Simulation summary

compound & symmetry & case & experiment & functional & remark & result \\
\hline
Rh4AgCu & Amm2 & - & - & HSE06 & - & formation energy 0.24 eV/atom \\
alpha-Al2O3 & R-3c & Ge on Al's site & - & r2SCAN & - & (+1/-1) transition level above the valence band 4.81 eV \\
BaNi$_{9}$P$_{5}$ & P6$_{3}$/mmc & - & - & r2SCAN & - & NN Ni–P separation 2.14 Å; NN Ba–P separation 3.34 Å \\
CaSc$_{2}$Mg & P4mm & - & - & r2SCAN & - & V$_{zz}$(Ca) -1.05 ×10²¹ V/m²; η$_{Q}$(Ca) 0.00; Ca quadrupolar coupling constant C$_{Q}$ (absolute value) 1.04 MHz; position of the highest-frequency peak in the calcium NQR spectrum 0.223 MHz; V$_{zz}$(Mg) -0.14 ×10²¹ V/m²; η$_{Q}$(Mg) 0.00 \\
GeS & Amm2 & - & - & r2SCAN+rVV10 & - & number of electrons in occupied 4s states per Ge atom 1.8; occupied Ge 4s band center relative to the Fermi level -7.42 eV; number of electrons in occupied 4p states per Ge atom 2.0; number of electrons in occupied 3p states per S atom 4.4; occupied S 3p band center relative to the Fermi level -3.95 eV \\
Fe$_{6}$OF$_{11}$ & P1 & - & - & r2SCAN+U & - & energy above the convex hull 22 meV per atom; density 4.30 g/cc \\
MnPdTe & Pnma & - & - & r2SCAN & - & formation energy -0.41 eV/atom \\
chalcopyrite CdSnAs$_{2}$ & I$\bar{4}$2d & - & - & r2SCAN+rVV10 & - & Cd phonon band center 99 cm⁻¹; Sn phonon band center 134 cm⁻¹; As phonon band center 168 cm⁻¹ \\
Na$_{2}$TiGeO$_{5}$(100) surface & P4/nmm & top layer a half layer of Na, then O, from the bulk band edges & - & HSE06 & - & conduction band minimum below the vacuum level 1.57 eV \\
NbIr$_{3}$(110) on a NdPdBi(110) substrate & - & - & - & r2SCAN+rVV10 & this method failed a lab check: work of separation & W$_{sep}$ 3.30 J m⁻² \\
Na3CoO3 & P-1 & (001) surface, ending in Na over O & - & r2SCAN+U & - & surface formation energy 0.71 J m⁻² \\
monoclinic Sr₂OIBr & C2/m, No. 12 & - & - & r2SCAN+rVV10 & - & hole eff. mass (b direction) 2.2 m0; hole mass parallel to the c-axis 9.2 m0 \\
Y$_{3}$Mg$_{3}$PdZn$_{2}$ & P$\bar{6}$2m & - & - & r2SCAN & - & modulus of rigidity 26.8 GPa; tensile modulus 70.3 GPa; Poisson's ratio 0.31; density 4.74 g/cc; incompressibility K 63.1 GPa; universal elastic anisotropy index 1.7 \\
amorphous La$_{2}$O$_{3}$ & - & vanadium substitutional on La, site-averaged & - & r2SCAN & the same calculation in HSE06 failed its lab check; a learned potential made the glass & (+2/+1) double donor level above the valence band 2.10 eV; (+1/0) donor level above the valence band 2.71 eV; (0/-1) acceptor level above the valence band 3.27 eV \\
B2 CoFe & - & - & net moment = 2.42 μB/atom (at room temperature, by vibrating sample magnetometry, on an annealed powder) & mTASK & - & magnetic moment 2.48 Bohr magnetons per atom \\
rock-salt RbBr & - & - & cohesive energy = 141.6 kcal/mol, or 3.07 eV per atom (298 K), density = 3.35 g/cm³ (face-centred cubic) & r2SCAN+rVV10 & - & energy above the convex hull 0.0 meV per atom; cohesive energy (E$_{coh}$) 3.14 eV/atom; density 3.42 g/cc \\
Ca2MgCu4Si3 & P-4m2 & - & - & r2SCAN & - & interband imaginary permittivity ε″ at 3 eV 11; interband imaginary permittivity ε″ at 5 eV 6.4 \\
Hf$_{6}$FeGa$_{2}$(11$\bar{2}$0) surface & P$\bar{6}$2m & without spin polarization & - & PBEsol & - & surface formation energy 1.91 J m⁻² \\
NiAg2Cu2Ir2 & P1 & P1 order with 46% unlike pairs & - & PBEsol & - & formation energy 0.24 eV/atom \\
CsCrTe$_{2}$ & R3m & P = 2 GPa & - & HSE06 & - & maximum atom-resolved spin moment 3.311 μB \\
SiGeO$_{4}$ & I$\bar{4}$ & - & - & WC & - & theoretical band gap E$_{g}$ 4.93 eV \\
AgNbCl6 & C2/m & - & - & r2SCAN+rVV10 & - & energy above the convex hull 36 meV per atom; cohesive energy (E$_{coh}$) 3.54 eV/atom; density 3.43 g/cc \\
Fe5Sn(PO4)6 & R3 & - & - & r2SCAN+U & - & K$_{0}$ 147 GPa \\
La$_{4}$RhPd$_{3}$ & Pmm2 & - & - & r2SCAN & - & plasma energy 4.12 eV; Fermi-surface rms average of v$_{F}$ 5.06 ×10⁵ m/s; ρ·λ 15.4 ×10⁻¹⁶ Ω m²; minimum plasma energy ħω_p 3.40 eV; maximum plasma frequency 4.60 eV; electrical resistivity times electron mean free path (ρ·λ) for transport along the best axis 12.4 ×10⁻¹⁶ Ω m² \\
LiNbO3-type PbZnO$_{3}$ & - & holes & - & r2SCAN + SOC & The undoped crystal's own electrons and holes change the coefficient by 10 μV/K or more up to 10¹⁹ per cm³ at 300 K, up to 10²⁰ at 600 K and up to 10²¹ at 900 K, and the second set's often at heavier doping and lower temperature too. Those values, of which some even have their sign reversed, hang on the gap, and on giving electrons and holes the same relaxation time. r2SCAN usually makes a gap too narrow. HSE06 gives these bands a gap of 1.19 eV & Seebeck coefficient at 600 K and a carrier concentration of 1e+18 cm⁻³ -149 μV K⁻¹; Seebeck coefficient at 600 K and a carrier concentration of 1e+19 cm⁻³ -101 μV K⁻¹; Seebeck coefficient at 600 K and a carrier concentration of 1e+20 cm⁻³ 328 μV K⁻¹; Seebeck coefficient at 600 K and a carrier concentration of 1e+21 cm⁻³ 224 μV K⁻¹ \\
Nb$_{3}$Mo$_{2}$ & I4/mmm & - & - & r2SCAN & - & K$_{0}$ 213 GPa \\
CrPt$_{8}$ & I4/mmm & - & - & r2SCAN & - & magnitude of m$_{s}$(Cr) with SOC 2.95 μB; total spin magnetic moment with spin-orbit coupling 3.10 μB per formula unit \\
1L-HfSeS/1L-MoO$_{3}$ & - & - & - & r2SCAN+rVV10 & unreliable, as it has next to no gap & interlayer adhesion energy 10.2 meV/Å²; interlayer distance 2.97 Å; interfacial dipole -0.945 eV \\
Ca$_{6}$As$_{2}$PN & P2$_{1}$/c & - & - & r2SCAN+rVV10 & - & DOS effective mass m$_{d}$* of the conduction band 0.37 m0; conduction band effective density of states N$_{c}$ at 300 K 5.6e+18 cm⁻³; spacing of the two lowest CBs 0.03 eV; hole effective mass m$_{h}$* 1.4 m0; hole DOS mass m$_{dh}$ 1.5 m0; valence-band effective DOS at 300 K 4.4e+19 cm⁻³ \\
LaRuSi$_{3}$ & I4mm & - & - & HSE06 & - & lowest zone-centre optic mode frequency (negative when imaginary) 141.8 cm⁻¹ \\
Zr$_{2}$FePdBi$_{2}$ & I$\bar{4}$2d & electron transport & - & r2SCAN + SOC & The undoped crystal's own electrons and holes change the coefficient by 10 μV/K or more up to 10¹⁸ per cm³ at 600 K and up to 10¹⁹ at 900 K, and the second set's often at heavier doping and lower temperature too. Those values hang on the gap, and on giving electrons and holes the same relaxation time. HSE06 gives these bands a gap of 1.00 eV & Seebeck coefficient at 900 K and a carrier concentration of 1e+18 cm⁻³ -128 μV K⁻¹; Seebeck coefficient at 900 K and a carrier concentration of 1e+19 cm⁻³ -373 μV K⁻¹; Seebeck coefficient at 900 K and a carrier concentration of 1e+20 cm⁻³ -337 μV K⁻¹; Seebeck coefficient at 900 K and a carrier concentration of 1e+21 cm⁻³ -168 μV K⁻¹ \\
SrRhSn$_{2}$ & Cmcm & - & - & r2SCAN & - & plasma energy 4.31 eV; Fermi-surface rms average of v$_{F}$ 6.42 ×10⁵ m/s; ρ·λ 17.7 ×10⁻¹⁶ Ω m²; minimum plasma energy ħω_p 3.50 eV; maximum plasma frequency 4.86 eV; electrical resistivity times electron mean free path (ρ·λ) for transport along the best axis 14.7 ×10⁻¹⁶ Ω m² \\